Calculated properties

[r2SCAN+U] CoCdTl2F6 [#166]: enthalpy of formation = -2.25 eV/atom
[r²SCAN] Pt3RhMg2Si4 [#115]: enthalpy of formation = -0.71 eV/atom
[r²SCAN] Ni9Zr2Y [#123]: enthalpy of formation = -0.34 eV/atom
[r2SCAN+rVV10] platinum ditelluride (PtTe2) [#62]: enthalpy of formation = -0.34 eV/atom; vs measured: PtTe2 (P-3m1): formation enthalpy -81 kJ/mol (powder, 298.15 K, calorimetry)
[r2SCAN+rVV10] Na2RbPS4 [#114]: enthalpy of formation = -1.11 eV/atom
[PBEsol] Zn4BeMgS6 [#156]: enthalpy of formation = -0.94 eV/atom
[r²SCAN] rhombohedral titanous fluoride [#167]: enthalpy of formation = -3.65 eV/atom; vs measured: formation enthalpy -343.1 kcal/mol, or -3.72 eV/atom (298 K)
[r²SCAN] BaRhB2O6 [#148]: enthalpy of formation = -2.23 eV/atom